First-principles data

We ran r2SCAN+SOC on the (1 0 0) surface plane of Pb2SSe in P4/nmm (13.0 Å film) and found that its calculated band gap is 0.83 eV. Experimentally, bulk PbS0.5Se0.5 (alloy, Fm-3m) has a band gap of 0.33 eV (300 K).

When monoclinic TaLaO4 is calculated with HSE06 hybrid DFT, the calculated band gap is 5.06 eV.